Calculations on W$_{6}$Ag [R$\bar{3}$] with r2SCAN+rVV10 yield a volume of 15.9 A^3/atom.
Calculations on C14H10CdO6 [P2/c] with r2SCAN+rVV10 yield an O 2p electron count per atom (filled states) of 4.8 and a DOS-weighted average of E − E$_{VBM}$ over occupied O 2p states of -3.90 eV.
With r2SCAN meta-GGA, we obtain for the complex formed by a zinc-on-indium substitution and a gallium-on-indium substitution (ZnIn–GaIn) in cubic In$_{2}$O$_{3}$ a pair binding energy for ($\mathrm{Ga_{In}}$-$\mathrm{Zn_{In}}$) (q = 0) formed from $\mathrm{Ga_{In}}$ (q = 0) + $\mathrm{Zn_{In}}$ (q = 0) (isolated defects minus complex) of 0.00 eV and a pair binding energy for ($\mathrm{Ga_{In}}$-$\mathrm{Zn_{In}}$) (q = -1) formed from $\mathrm{Ga_{In}}$ (q = 0) + $\mathrm{Zn_{In}}$ (q = -1) (isolated defects minus complex) of -0.01 eV.
With r2SCAN0, we obtain for cubic perovskite SrTiO$_{3}$ an E$_{f}$ of -3.51 eV per atom. As measured, it has a formation enthalpy of -398.9 kcal/mol.
Calculations on LaCdSbO [P4/nmm] with r2SCAN meta-GGA yield a closest La–O contact distance of 2.44 angstrom and a closest Cd–Sb contact distance of 2.91 angstrom.
With r2SCAN meta-GGA, we obtain for ordered NbCuGe$_{0.5}$Si$_{0.5}$ [P4mm] a volume of 14.3 A^3/atom.
With r2SCAN+U, we obtain for the (101) surface of MgVF6 [P-1] (ending in F over 2 F) an atom-projected moment m of the V atoms closest to the surface of 0.75 μB.
Calculations on Y3AlTe6 [Cmc21] with HSE06 hybrid DFT yield a theoretical energy gap of 1.71 eV.
Calculations on Sr$_{3}$InAlSi$_{2}$(010) surface [Imm2] (9.5 Å slab) with r2SCAN meta-GGA yield a theoretical energy gap of 0.00 eV.
With HSE06 hybrid DFT, we obtain for AcBiCd$_{2}$O$_{6}$ [R3] a theoretical energy gap of 2.17 eV.
Calculations on Ba$_{2}$SnBiAs [P2$_{1}$/m] with r2SCAN+rVV10 yield an EFG V$_{zz}$ (Sn) of -13.5 ×10²¹ V/m², an EFG asymmetry (Sn) of 0.52, an EFG V$_{zz}$ (Bi) of -61.2 ×10²¹ V/m², an EFG asymmetry (Bi) of 0.54, a magnitude of the Bi quadrupole coupling constant of 624 MHz and a highest-frequency Bi NQR line of 101 MHz.
With PBE, Reuss's bound, as under hydrostatic pressure, we obtain for K$_{2}$Ca(CO$_{3}$)$_{2}$ [R$\bar{3}$m] a K$_{0}$ of 36 GPa. Experimentally, K2Ca(CO3)2 (R-3m) has a bulk modulus of 48.8 GPa (single crystal, 298 K, single-crystal synchrotron XRD in helium to 6 GPa).
With r2SCAN meta-GGA, we obtain for AgAu$_{6}$Zn$_{2}$ [P$\bar{6}$2m] a ⟨q$_{Bader}$⟩(Ag) of 0.22 e, a ⟨q$_{Bader}$⟩(Au) of -0.24 e and a ⟨q$_{Bader}$⟩(Zn) of 0.60 e.
With r2SCAN meta-GGA, we obtain for Y$_{3}$AlAs$_{4}$ [R3m] an average high-frequency dielectric constant of 7.587 and a long-wavelength index of refraction (isotropic average) of 2.755.
With r2SCAN + SOC, we obtain for C16H6O10Ti2 [I4122] an E$_{g}$ (r2SCAN+SOC) of 2.65 eV.
With r2SCAN meta-GGA, we obtain for Na$_{3}$Cr$_{3}$SnSe$_{8}$ [R$\bar{3}$m] an E$_{f}$ of -0.98 eV per atom.
With r2SCAN meta-GGA, we obtain for Co16Ru47Cd [Cm] an E$_{f}$ of 0.15 eV per atom.
Calculations on LaY2Cu [P4mm] with r2SCAN meta-GGA yield a La 5d electron count per atom (filled states) of 2.4, a band center ε_5d − E$_{F}$ of occupied La states of -1.30 eV, a La 4f electron count per atom (filled states) of 0.1, a band center ε_4f − E$_{F}$ of occupied La states of -1.01 eV, an Y 4d electron count per atom (filled states) of 2.0 and a band center ε_4d − E$_{F}$ of occupied Y states of -1.13 eV.
With r2SCAN meta-GGA, we obtain for La$_{2}$CF$_{2}$ [P$\bar{3}$m1] an EFG V$_{zz}$ (La) of 2.07 ×10²¹ V/m², an EFG asymmetry (La) of 0.00, a magnitude of the La quadrupole coupling constant of 10.3 MHz, a highest-frequency La NQR line of 2.21 MHz, an EFG V$_{zz}$ (C) of -0.036 ×10²¹ V/m² and an EFG asymmetry (C) of 0.00.
With r2SCAN meta-GGA, we obtain for the (110) surface of Fe2Co3Al [Cmmm] a specific surface energy of 2.81 J/m².
With r2SCAN meta-GGA, we obtain for Sr$_{3}$Zn$_{2}$P$_{4}$ [C2/m] a rigidity modulus of 38.0 GPa, an E-modulus of 93.7 GPa, a Poisson coefficient of 0.23, a ρ of 4.17 g/cm^3, a B of 58.1 GPa and a universal anisotropy index A^U of 0.21.
Calculations on CaZnAl [Pnma] with r2SCAN meta-GGA yield a magnitude of the Zn quadrupole coupling constant of 7.80 MHz, a highest-frequency Zn NQR line of 2.23 MHz, an EFG V$_{zz}$ (Al) of 1.69 ×10²¹ V/m², an EFG asymmetry (Al) of 0.52, a magnitude of the Al quadrupole coupling constant of 5.99 MHz and a highest-frequency Al NQR line of 1.72 MHz.
Calculations on Cd3ZnTe4 [Amm2] (+3% uniaxial strain along [100], other dimensions held) with r2SCAN meta-GGA (remark: without LO-TO splitting) yield an ω$_{max}$(Γ) of 156 cm⁻¹.
With r2SCAN shifted to the HSE06 gap, we obtain for Nd$_{2}$GeO$_{5}$ [P2$_{1}$/c] a static refractive index n(0) of 1.89, a high-frequency relative permittivity of 3.59, a RI at 589 nm of 1.92, a Δn (long-wavelength limit) of 0.029, a 589 nm birefringence of 0.031 and an Abbe number of 46. In experiments on Nd2GeO5 (phase not stated), the refractive index is 1.948.